C$_{14}$H$_{12}$ClN$_{3}$OS (P$\bar{1}$) by r²SCAN+rVV10 => calculated band gap E$_{g}$ 2.47 eV
Ag$_{2}$S$_{2}$Sr (I4/mmm), at the lattice parameters of BaAg$_{2}$S$_{2}$ by PBE0 => calculated band gap E$_{g}$ 1.96 eV
Ir$_{6}$Ti$_{5}$Zn (001) surface (Immm), 6.2 Å slab by optPBE-vdW => calculated band gap E$_{g}$ 0.00 eV
Cu$_{2}$P$_{2}$Sn (P$\bar{3}$m1) by HSEsol => calculated band gap E$_{g}$ 0.00 eV
CsRbTe (F$\bar{4}$3m) by RS-DDH => calculated band gap E$_{g}$ 3.54 eV
Ag$_{2}$CaS$_{4}$Sn (I$\bar{4}$2m) by hybrid DFT (HSE06) => calculated band gap E$_{g}$ 2.17 eV
BCo$_{2}$Fe (Pnma), biaxial ε$_{∥}$ = -1%, (100) plane by DFT (r2SCAN) => calculated band gap E$_{g}$ 0.00 eV
Na3PrHo2Se6 (C2/m) by hybrid DFT (HSE06) (remark: 4f levels left out) => calculated band gap E$_{g}$ 2.59 eV
HfNSTi (P6$_{3}$mc) by HSEsol+SOC => calculated band gap E$_{g}$ 0.00 eV
AuRhZr (100) surface (I4mm), 8.5 Å slab by HISS => calculated band gap E$_{g}$ 0.00 eV
CaSb$_{2}$Zn$_{2}$ (P$\bar{3}$m1) by hybrid DFT (HSE06) => calculated band gap E$_{g}$ 0.51 eV [experiment: band gap 0.26 eV (polycrystal, thermal gap from the Seebeck maximum)]
Cl$_{6}$InNaU (P$\bar{3}$1c) by r²SCAN+U => calculated band gap E$_{g}$ 1.50 eV
Y3Ir2 (P-3m1) by DFT (r2SCAN) => calculated band gap E$_{g}$ 0.00 eV [experiment: Y3Ir2 (I4/mcm): band gap 0 eV (a metal, no gap)]
Cd$_{2}$Pd$_{3}$Si (R$\bar{3}$m) by r²SCAN+rVV10 => calculated band gap E$_{g}$ 0.00 eV
KMnS$_{2}$ (C2/c) by hybrid DFT (HSE06) => calculated band gap E$_{g}$ 1.52 eV
K$_{3}$La$_{3}$O$_{8}$Pt (R$\bar{3}$m) by hybrid DFT (HSE06) => calculated band gap E$_{g}$ 3.11 eV
Ca$_{3}$Ga$_{3}$NbO$_{14}$Si$_{2}$ (P321) by MGGAC => calculated band gap E$_{g}$ 4.40 eV
Ti4GaSn (P-6m2) by HSE03 => calculated band gap E$_{g}$ 0.00 eV
Eu$_{2}$H$_{6}$Mn (Fm$\bar{3}$m) by DFT (r2SCAN) => calculated band gap E$_{g}$ 0.18 eV
AsC$_{2}$GeSc$_{4}$ (P$\bar{6}$m2) by DFT (r2SCAN) => calculated band gap E$_{g}$ 0.00 eV
Sr4CaCdP2Bi2 (P4/mmm) by DFT (r2SCAN) => calculated band gap E$_{g}$ 0.00 eV
Br$_{4}$Cl$_{2}$CsLiZr (C2) by rev-vdW-DF2 => calculated band gap E$_{g}$ 3.00 eV
Br$_{6}$HoRbSr (P$\bar{3}$1c) by hybrid DFT (HSE06) (remark: 4f levels left out) => calculated band gap E$_{g}$ 5.92 eV
Ca$_{2}$O$_{8}$Ti$_{3}$ (C2/m), external pressure of 15 GPa by hybrid DFT (HSE06) => calculated band gap E$_{g}$ 4.51 eV
δ′-dititanium nitride by PBEsol+DMFT => calculated band gap E$_{g}$ 0.00 eV
BiIrTe (001) surface (P2$_{1}$3), 9.8 Å slab by HSE12 => calculated band gap E$_{g}$ 0.57 eV
Br$_{2}$FY$_{2}$ (C2/m) by hybrid DFT (HSE06) => calculated band gap E$_{g}$ 1.05 eV
Cs5Sr (Cmmm) by DFT (r2SCAN) => calculated band gap E$_{g}$ 0.00 eV
CePu$_{2}$Rb$_{2}$S$_{6}$ (C2/m) by r²SCAN+rVV10 => calculated band gap E$_{g}$ 0.00 eV
O$_{2}$Y (P4$_{2}$/mnm) by HSE12s => calculated band gap E$_{g}$ 0.00 eV
La$_{3}$O$_{12}$Si$_{2}$Y$_{2}$ (C2/m) by HSEsol => calculated band gap E$_{g}$ 0.00 eV
IMoNaO$_{6}$ (P2$_{1}$2$_{1}$2) by DD-r²SCANH with spin-orbit coupling => calculated band gap E$_{g}$ 5.49 eV